Calculated properties

DFT (r2SCAN) run on Ag₃PTe₄ (Pmn2₁), bromine substituting for tellurium (site 3 of 3), with 6.25% bromine finished: cell parameter a = 8.766 Å, b = 7.627 Å, c lattice constant = 7.267 Å, average nearest-neighbor distance at the 4-coordinate dopant site = 2.946 Å, relative change in volume per atom = -0.223 %
r2SCAN+D4 run on antifluorite K₂O finished: cell parameter a = 6.345 Å [measured: a = 6.436 Å (anti-fluorite, 298 K)]
DFT (r2SCAN) run on W₂Se (C2/m) finished: cell parameter a = 13.15 Å, b = 3.234 Å, c lattice constant = 10.28 Å, density = 13.59 g/cc, mean distance to the closest neighbouring atom = 2.626 Å, angle β between the conventional lattice vectors a and c = 91.76 deg
DFT (r2SCAN) run on CrHfF₆ (I4/mmm), alternating spin-up and spin-down (110) planes finished: cell parameter a = 5.843 Å, c lattice constant = 8.005 Å, density = 4.193 g/cc, mean distance to the closest neighbouring atom = 1.988 Å
DFT (r2SCAN) run on double perovskite NaLa₂RuO₆, rhodium substituting for ruthenium, 1 out of 4 (remark: not the ground state; doubtful) finished: cell parameter a = 5.596 Å, b = 5.925 Å, c lattice constant = 9.737 Å, average nearest-neighbor distance at the 6-coordinate dopant site = 1.963 Å, relative change in volume per atom = -0.087 %
DFT (r2SCAN) run on GaSi₃C₃N (Pm), zinc substituting for gallium, 1 out of 4 finished: cell parameter a = 5.068 Å, b = 3.099 Å, c lattice constant = 5.375 Å, average nearest-neighbor distance at the 4-coordinate dopant site = 2.052 Å, relative change in volume per atom = 0.340 %
r2SCAN+D4 run on AlB2-type TaB₂ (P6/mmm) finished: cell parameter a = 3.086 Å, c lattice constant = 3.292 Å [measured: a = 3.098, c = 3.241 Å (AlB2 type)]
DFT (r2SCAN) run on B8 AlP, rhodium substituting for aluminum, 1 out of 24 finished: cell parameter a = 3.602 Å, c lattice constant = 5.666 Å, average nearest-neighbor distance at the 6-coordinate dopant site = 2.471 Å, relative change in volume per atom = -0.472 %
r2SCANh run on PrPt (Pnma) finished: cell parameter a = 7.393 Å, b = 4.644 Å, c lattice constant = 5.731 Å
DFT (r2SCAN) run on Zr₃RhCu₂Al₃ (P6̄2m), gallium substituting for aluminum, with 16.7% gallium finished: cell parameter a = 6.566 Å, c lattice constant = 4.036 Å, average nearest-neighbor distance at the 12-coordinate dopant site = 2.860 Å, relative change in volume per atom = -0.286 %
DFT (r2SCAN) run on AgCuAl2O4 (P-6m2), -0.5% biaxial strain in the (0001) plane finished: cell parameter a = 2.848 Å, c lattice constant = 11.80 Å, density = 5.796 g/cc, mean distance to the closest neighbouring atom = 1.915 Å, shortest bond length from O to its first coordination sphere = 1.865 Å, d_max from O to its first coordination shell = 2.112 Å
DFT (r2SCAN) run on Hf₃Zr₂N₄ (C2/m), at p = 5 GPa finished: cell parameter a = 10.52 Å, b = 3.178 Å, c lattice constant = 7.868 Å, density = 11.18 g/cc, mean distance to the closest neighbouring atom = 2.214 Å, shortest bond length from Hf to its first coordination sphere = 2.198 Å
r2SCAN+D3(BJ) run on Sn₂SSeTe₂ (P3m1), under biaxial strain of +2% in the (0001) plane finished: cell parameter a = 4.018 Å, c lattice constant = 12.19 Å, density = 5.880 g/cc, mean distance to the closest neighbouring atom = 2.798 Å, shortest bond length from S to its first coordination sphere = 2.701 Å, d_max from S to its first coordination shell = 2.701 Å
DFT (r2SCAN) run on La₂RuNi₃Si₄ (P4̄m2) finished: cell parameter a = 4.064 Å, c lattice constant = 9.917 Å
r2SCAN+D3(BJ) run on orthorhombic SiSe₂, at p = 2 GPa finished: cell parameter a = 5.712 Å, c lattice constant = 5.762 Å, density = 4.111 g/cc, mean distance to the closest neighbouring atom = 2.271 Å, shortest bond length from Si to its first coordination sphere = 2.271 Å, d_max from Si to its first coordination shell = 2.271 Å [measured: SiSe2 (Ibam): a = 5.998, b = 9.669, c = 5.851 Å (diffraction, on the paper's own axes); SiSe2 (Ibam) at ambient pressure: density 3.65 g/cm³]
DFT-PBEsol run on Ge₄C (R3̄m), aluminum substituting for germanium (site 3 of 4), 1 out of 24 finished: cell parameter a = 3.680 Å, c lattice constant = 46.48 Å, average nearest-neighbor distance at the 4-coordinate dopant site = 2.279 Å, relative change in volume per atom = -0.927 %
PBE+D3 run on LaAgSb₂ (P4/nmm) finished: cell parameter a = 4.387 Å, c lattice constant = 10.644 Å [measured: a = 4.39, c = 10.84 Å (tetragonal high-temperature phase)]
DFT (r2SCAN) run on ZrRhIn (Amm2) finished: cell parameter a = 3.034 Å, b = 4.631 Å, c lattice constant = 7.996 Å, density = 9.133 g/cc, mean distance to the closest neighbouring atom = 2.791 Å, mean interatomic distance between indium and its 3 nearest neighbouring atoms = 2.670 Å
DFT (r2SCAN) run on Ti₂MoCo₆Ni₃ (R3m) finished: cell parameter a = 5.045 Å, c lattice constant = 18.35 Å, density = 8.887 g/cc, mean distance to the closest neighbouring atom = 2.440 Å
DFT (r2SCAN) run on PbZn7O8 (P3m1), +1.5% biaxial strain in the (0001) plane finished: cell parameter a = 6.719 Å, c lattice constant = 5.309 Å, density = 6.344 g/cc, mean distance to the closest neighbouring atom = 2.004 Å, shortest bond length from O to its first coordination sphere = 1.964 Å, d_max from O to its first coordination shell = 2.029 Å
DFT (r2SCAN) run on VMo₂ (I4/mmm) finished: cell parameter a = 3.091 Å, c lattice constant = 9.270 Å
DFT-PBEsol run on NbVF₆ (I4/mmm), under biaxial strain of +2% in the (110) plane finished: cell parameter a = 5.696 Å, c lattice constant = 8.087 Å, density = 3.264 g/cc, mean distance to the closest neighbouring atom = 2.000 Å, shortest bond length from Nb to its first coordination sphere = 1.986 Å, d_max from Nb to its first coordination shell = 2.021 Å
DFT (r2SCAN) run on Pt₂Si₃ (P6₃/mmc), gallium substituting for silicon (6-fold site), 1 out of 24 finished: cell parameter a = 3.910 Å, c lattice constant = 12.04 Å, average nearest-neighbor distance at the 6-coordinate dopant site = 2.680 Å, relative change in volume per atom = 0.297 %
DFT (r2SCAN) run on HfZrZnIn (I4/mmm), at p = 10 GPa finished: cell parameter a = 4.213 Å, c lattice constant = 16.49 Å, density = 10.21 g/cc, mean distance to the closest neighbouring atom = 2.853 Å, shortest bond length from In to its first coordination sphere = 2.979 Å, d_max from In to its first coordination shell = 3.103 Å
DFT-PBEsol run on FeCoPt5 (R3m), +0.5% uniaxial strain along [0001] finished: cell parameter a = 2.710 Å, c lattice constant = 46.59 Å, density = 18.32 g/cc, mean distance to the closest neighbouring atom = 2.617 Å, shortest bond length from Co to its first coordination sphere = 2.580 Å, d_max from Co to its first coordination shell = 2.710 Å
DFT-PBEsol run on Sr2Ni9Ga (Cmmm) finished: cell parameter a = 4.997 Å, b = 8.682 Å, c lattice constant = 7.793 Å
DFT-PBEsol run on Fe₄GaAl₃ (Pmmm) finished: cell parameter a = 2.854 Å, b = 4.020 Å, c lattice constant = 8.046 Å
hybrid DFT (HSE06) run on Sr₂SnO₄ (Cmce), under biaxial strain of -1% in the (100) plane finished: cell parameter a = 5.761 Å, b = 12.35 Å, c lattice constant = 5.757 Å, density = 5.804 g/cc, mean distance to the closest neighbouring atom = 2.137 Å, shortest bond length from O to its first coordination sphere = 2.037 Å
DFT (r2SCAN) run on Mg2Th (Fd-3m) finished: cell parameter a = 8.552 Å [measured: a = 8.57 Å (C15, form stable at and above 800 C)]
hybrid DFT (HSE06) run on ZnS (P6₃mc), at p = 5 GPa finished: cell parameter a = 3.758 Å, c lattice constant = 42.99 Å, density = 4.309 g/cc, mean distance to the closest neighbouring atom = 2.301 Å, shortest bond length from Zn to its first coordination sphere = 2.301 Å, d_max from Zn to its first coordination shell = 2.307 Å [measured: ZnS (phase not stated) at ambient pressure: density 4.079 g/cm³ (300 K)]
DFT (r2SCAN) run on Y₆N₅F (C2/m), under biaxial strain of -2% in the (001) plane finished: cell parameter a = 5.887 Å, b = 10.19 Å, c lattice constant = 6.043 Å, density = 6.034 g/cc, mean distance to the closest neighbouring atom = 2.355 Å, shortest bond length from N to its first coordination sphere = 2.310 Å
DFT (r2SCAN) run on NiTiO₃ (R32), R32 site ordering, fraction of unlike pairs = 88% (remark: not the ground state) finished: cell parameter a = 5.003 Å, c lattice constant = 27.64 Å, density = 5.141 g/cc, mean distance to the closest neighbouring atom = 1.955 Å [measured: NiTiO3 (hexagonal, R-3): density 5 g/cm³ (298 K)]